Calculated properties

At the r2SCAN level, Nb₂PtN (Cmcm) shows a color coordinate L* of 81, a redness (a*) of 1, a CIE b* of 2 and a metric chroma C*_ab of 3.
At the RPBE level, the (110) surface plane of iron monoaluminide (P4/mmm) (remark: on (110), C next to Al, H to Fe) shows a dissociative chemisorption energy of CH₄ with fragments on neighbouring sites at the RPBE level of 0.76 eV.
At the G0W0+BSE level, CaSnF₆ (P312) (at p = 16 GPa) shows a binding energy of the first direct exciton of 2.030 eV, an excitation energy of the lowest-lying bright excitonic state of 8.031 eV and a n(589 nm) with excitonic effects of 1.523.
At the r2SCAN+rVV10 level, RbAuSiS₃ (C2/m) shows an electron band mass of 0.40 m0.
At the r2SCAN level, Be₂SeS (I4̄2d) (temperature: 300) shows a c-axis phonon thermal conductivity κ_ph at T = 300 K (Boltzmann transport equation, r²SCAN meta-GGA) of 61.38 W/mK and a r2SCAN gain in phonon thermal conductivity at 300 K with all elements monoisotopic of 20.3 %.
According to r2SCAN, SrZnSi (C2/m) has a Zn NQCC (absolute value) of 6.42 MHz, a max. NQR freq. (Zn) of 1.80 MHz, a zz component of the Si electric-field-gradient tensor in its principal axis system of 2.11 ×10²¹ V/m² and an asymmetry parameter of the electric field gradient at Si of 0.31.
At the r2SCAN+rVV10 level, La4SnBiTe2 (P2/m) shows a plasma energy ħω_p of 3.02 eV, a Fermi velocity v_F (rms) of 6.28 ×10⁵ m/s, a ρ_0λ product of 34.0 ×10⁻¹⁶ Ω m², a smallest intraband plasma frequency of 2.99 eV, a highest plasma frequency ω_p in any direction of 3.04 eV and a product of resistivity and electron mean free path along the most favourable axis of 33.4 ×10⁻¹⁶ Ω m².
According to r2SCAN, arsenic(V) oxide (P2₁2₁2₁) has an energy above the hull (EAH) of 0.0 meV atom⁻¹, a cohesive energy E_c of 4.06 eV atom⁻¹ and a mass per unit volume of 4.46 g/cm3. Experiment gives it a cohesive energy of 4.32 eV per atom. Experiment gives As2O5 (phase not stated) a density of 4.32 g/cm³ (amorphous powder).
At the HSE06 level, Pb₂SnAs₂S₆ (P3̄) shows a calculated E_g (direct) of 1.74 eV, a calculated band gap with SOC of 0.96 eV and a calculated smallest direct gap including spin–orbit coupling (SOC) of 1.45 eV.
According to r2SCAN+D3(BJ), InAl₂B₅N₈ (P3m1) (with the lattice vectors of GaAl₂B₅N₈) has a nearest-neighbor distance averaged over all atoms of 1.669 Å and a ⟨d⟩ from the In site to its 3 NNs of 2.169 Å.
At the r2SCAN level, Ni2Pt6Ga (P42/mnm) shows a N(E_F) of 0.68 per eV per atom.
According to r2SCAN, WAlF₆ (Fm3̄m) has a mean density of states in a window of roughly ±0.2 eV centred on E_F of 1.808 states/eV per atom.
According to r2SCAN+rVV10, Na₂HfI₆ (R3̄) has a calculated smallest direct gap including spin–orbit coupling (SOC) of 2.19 eV.
At the r2SCAN+rVV10 level, osmium oxide tetrafluoride (P2₁/c) shows an energy above the hull (EAH) of 59 meV atom⁻¹, a cohesive energy E_c of 4.22 eV atom⁻¹, a mass per unit volume of 5.90 g/cm3 and an energy of formation including the spin-orbit interaction of -1.736 eV atom⁻¹.
According to MACE-MPA-0 (machine-learned potential), YPd5Al4 (P4/mmm) (+1.5% uniaxial strain along [100]) has a volume of 15.8 Å³/atom.
According to r2SCAN, La2Co2Al2C (C2/m) has a shear modulus G of 35.4 GPa, a Young's modulus of 90.4 GPa, a Poisson's coefficient ν of 0.28, a mass per unit volume of 5.75 g/cm3, a bulk modulus −V(∂P/∂V) of 64.0 GPa and a universal elastic anisotropy index of 1.1.
At the r2SCAN level, Y166 (P6/mmm) (remark: the magnetic order is undecided) shows a maximum local magnetic moment of 3.73 μ_B, a magnetisation μ_0M of 0.95 T, a magnitude of the spin polarization at the Fermi level of 39 % and an energy change from FM to the most stable non-FM ordering of 0.0 meV per magnetic atom. As measured, it has an ordered moment of 2.26 μB (single crystal, for Mn, 3 K, saturation magnetization per Mn).
According to r2SCAN, Y₃Mg₃Ag₂Au (P6̄2m) has a zz component of the Ag electric-field-gradient tensor in its principal axis system of 4.06 ×10²¹ V/m² and an asymmetry parameter of the electric field gradient at Ag of 0.00.
At the rVV10 level, ZnN₂F₂ (C2/m) (at p = 0.5 GPa) shows a minimum optical phonon frequency ω_min at the Γ point (imaginary modes negative) of 63.73 cm-1.
According to r2SCAN, PuRh₃B₂ (P6/mmm) has a calculated bandgap of 0.00 eV.
At the r2SCAN level, Ag₂HgGeS₄ (I4̄2m) shows a stiffness matrix element C11 of 73.0 GPa, a stiffness matrix element C12 of 54.5 GPa, a stiffness matrix element C13 of 53.6 GPa, a stiffness matrix element C33 of 76.8 GPa, a stiffness matrix element C44 of 19.9 GPa and a stiffness matrix element C66 of 25.8 GPa.
At the PET-MAD-S 1.6 (machine-learned potential) level, BaCaGeS₄ (P2₁/m) shows a heat of formation of -1.68 eV atom⁻¹.
According to r2SCAN, the (0001) surface plane of CaBiRuO₆ (P3̄1c) (a half-occupied layer of Ca termination above 3 O) has a specific surface energy of 0.79 J m-2.
According to r2SCAN+rVV10, C₇H₅BrO₂ (C2/c) has a hole effective mass along b of 2.1 m0, a m_h* (11° from a) of 4.5 m0 and a hole effective mass at 11° from the normal to the ab plane of 18 m0.
According to PBEsol on HSE06 bands, holes in beta-Ge3N4 (P63/m) (remark: At their thermal speed the carriers would travel less than 0.5 nm between collisions, so transport in bands, which the calculation assumes, doesn't hold) has a 300 K effective mass for conductivity in the a direction of 9.4 m0 and a m*_cond (∥ c, 300 K) of 1.3 m0.
At the r2SCAN level, BaAuF6 (P-1) shows an electron effective mass along a direction 7° from [110] of 15 m0, an electron effective mass along a direction 15° from [11̄1] of 40 m0 and an electron effective mass along a direction 7° from [11̄1̄] of 46 m0.
At the r2SCAN level, YZn6Ga6 (Immm) shows a shear modulus G of 15.3 GPa, a Young's modulus of 43.0 GPa, a Poisson's coefficient ν of 0.41, a mass per unit volume of 6.91 g/cm3, a bulk modulus −V(∂P/∂V) of 75.5 GPa and a universal elastic anisotropy index of 3.0.
According to TM, PtFe₂ (Fm3̄m) has a total magnetic moment per atom of 2.21 μB per atom.
According to HISS, Z-phase TaCrN ((100)-plane biaxial strain: +1%, cell clamped out of plane) has a minimum optical phonon frequency ω_min at the Γ point (imaginary modes negative) of 115.5 cm-1.
At the r2SCAN+rVV10 level, a Ti₃InN(110)/CaMg₂Bi₂(0001) stack shows a shortest nearest-neighbour distance across the interface of 2.71 Å and an interface dipole potential step ΔV of 0.42 eV.
At the r2SCAN level, Ba2Ca3Al5Sn (P-6m2) shows a shear modulus G of 26.3 GPa, a Young's modulus of 64.6 GPa, a Poisson's coefficient ν of 0.23, a mass per unit volume of 3.49 g/cm3, a bulk modulus −V(∂P/∂V) of 39.0 GPa and a universal elastic anisotropy index of 0.06.
At the r2SCAN level, ScCoAs (P2₁/m) shows a number of electrons in occupied 4p states per As atom of 4.0 and an occupied As 4p band centre relative to E_F of -4.40 eV.